Simulation summary

Task: estimate the DFT-r2SCAN result for Cu4Au [#87] (remark: without LO-TO splitting).
Answer: ω_max(Γ) 209 cm-1

Task: estimate the r2SCAN+U result for stibivanite (VSb2O5) [#15] (remark: without LO-TO splitting).
Answer: ω_max(Γ) 1015 cm-1

Task: estimate the DFT (LDA) result for hexagonal lanthanum oxysulfide (biaxially strained by +3% in the (0001) plane) (remark: without LO-TO splitting).
Answer: ω_max(Γ) 429 cm-1

Q: What does DFT-PBEsol give for NbTiO4 [#65] (remark: without LO-TO splitting)?
A: The ω_max(Γ) is 659 cm-1.

Task: estimate the DFT-PBEsol result for Ru3IrNi2 [P3m1] (remark: without LO-TO splitting).
Answer: ω_max(Γ) 281 cm-1

Q: What does PET-OMat-S+D3(BJ) (machine-learned potential) give for GaInS3 [#36] (+1.5% biaxial strain in (010), no Poisson relaxation) (remark: without LO-TO splitting)?
A: The ω_max(Γ) is 365 cm-1.

Task: estimate the HSE06+D3(BJ) result for VCu2S4 [#111] (biaxially strained by +2.4% in the (001) plane) (remark: without LO-TO splitting).
Answer: ω_max(Γ) 475 cm-1

Q: What does DFT-PBEsol give for TaTiGe2Si2 [C2/m] (remark: without LO-TO splitting)?
A: The ω_max(Γ) is 301 cm-1.

Q: What does DFT-PBEsol give for Sc3YC2Se2 [#156] (remark: without LO-TO splitting)?
A: The ω_max(Γ) is 554 cm-1.

Task: estimate the r2SCAN+rVV10 result for ZnBa2GeO [#11] (remark: without LO-TO splitting).
Answer: ω_max(Γ) 393 cm-1

Task: estimate the MACE-MPA-0 (machine-learned potential) result for AgPdSr2 [#11] (remark: without LO-TO splitting).
Answer: ω_max(Γ) 122 cm-1

Q: What does DFT-HSE06 give for IrNbTaV [#216] (remark: without LO-TO splitting)?
A: The ω_max(Γ) is 240 cm-1.

Task: estimate the DFT-r2SCAN result for Pb2(C2O4)Cl2 [C2/m] (remark: without LO-TO splitting).
Answer: ω_max(Γ) 1649 cm-1

Q: What does DFT-r2SCAN give for α-lithium orthoborate (remark: without LO-TO splitting)?
A: The ω_max(Γ) is 1387 cm-1.

Task: estimate the r2SCAN+D3(BJ) result for potassium hydrosulfide [#11] (remark: without LO-TO splitting).
Answer: ω_max(Γ) 2653 cm-1

Q: What does r2SCAN+U give for MoInO4 [#15] (remark: without LO-TO splitting)?
A: The ω_max(Γ) is 784 cm-1.

Q: What does DFT-r2SCAN give for orthorhombic NaClO4 [Cmcm] (remark: without LO-TO splitting)?
A: The ω_max(Γ) is 1161 cm-1.

Task: estimate the r2SCAN+U result for MoNbMnO6 [#102] (remark: without LO-TO splitting).
Answer: ω_max(Γ) 826 cm-1

Q: What does DFT-PBEsol give for SnZnPbMgTe4 [#10] (keeping the MgPbCdSnTe4 lattice) (remark: without LO-TO splitting)?
A: The ω_max(Γ) is 178 cm-1.

Task: estimate the PET-MAD-S 1.6 (machine-learned potential) result for Zn5S2Se2Te [#44] (remark: without LO-TO splitting).
Answer: ω_max(Γ) 307 cm-1

Q: What does rVV10 give for NbTiSe4 [#10] (biaxially strained by -1% in the (001) plane) (remark: without LO-TO splitting)?
A: The ω_max(Γ) is 293 cm-1.

Q: What does r2SCAN+rVV10 give for Sr3GeSe4 [Pmm2] (remark: without LO-TO splitting)?
A: The ω_max(Γ) is 186 cm-1.

Q: What does DFT-PBEsol give for Pt4ScY3 [#123] (remark: without LO-TO splitting)?
A: The ω_max(Γ) is 263 cm-1.

Task: estimate the DFT-PBEsol result for In2YKCl6 [#146] (remark: without LO-TO splitting).
Answer: ω_max(Γ) 259 cm-1

Q: What does DFT-r2SCAN give for MoMnTa8 [#2] (external pressure of 2.5 GPa) (remark: without LO-TO splitting)?
A: The ω_max(Γ) is 251 cm-1.

Q: What does DFT-r2SCAN give for AlB2-type molybdenum diboride (remark: has imaginary modes; without LO-TO splitting)?
A: The ω_max(Γ) is 859 cm-1.

Task: estimate the DFT-r2SCAN result for PdSrS2 [#63] (remark: has imaginary modes; without LO-TO splitting).
Answer: ω_max(Γ) 337 cm-1

Task: estimate the DFT-PBEsol result for LaVO4 [Pban] (remark: without LO-TO splitting).
Answer: ω_max(Γ) 804 cm-1
In experiments on LaVO4 (monoclinic monazite, P21/c), the highest zone-centre phonon is 874.1 cm⁻¹ (powder, 300 K, Raman spectroscopy).

Q: What does DFT-PBEsol give for Cu2CdSnS2Te2 [Fmm2] (at 2 GPa) (remark: without LO-TO splitting)?
A: The ω_max(Γ) is 301 cm-1.

Q: What does DFT-PBEsol give for B2PAs [#156] (+2.4% biaxial strain in (0001), no Poisson relaxation) (remark: without LO-TO splitting)?
A: The ω_max(Γ) is 742 cm-1.

Task: estimate the PET-OMat-S (machine-learned potential) result for Ta4BC [P4/mbm] (remark: without LO-TO splitting).
Answer: ω_max(Γ) 592 cm-1

Q: What does PET-OMat-S (machine-learned potential) give for Cr3Si [Pm-3n] (-1.2% biaxial strain in the (110) plane) (remark: without LO-TO splitting)?
A: The ω_max(Γ) is 444 cm-1.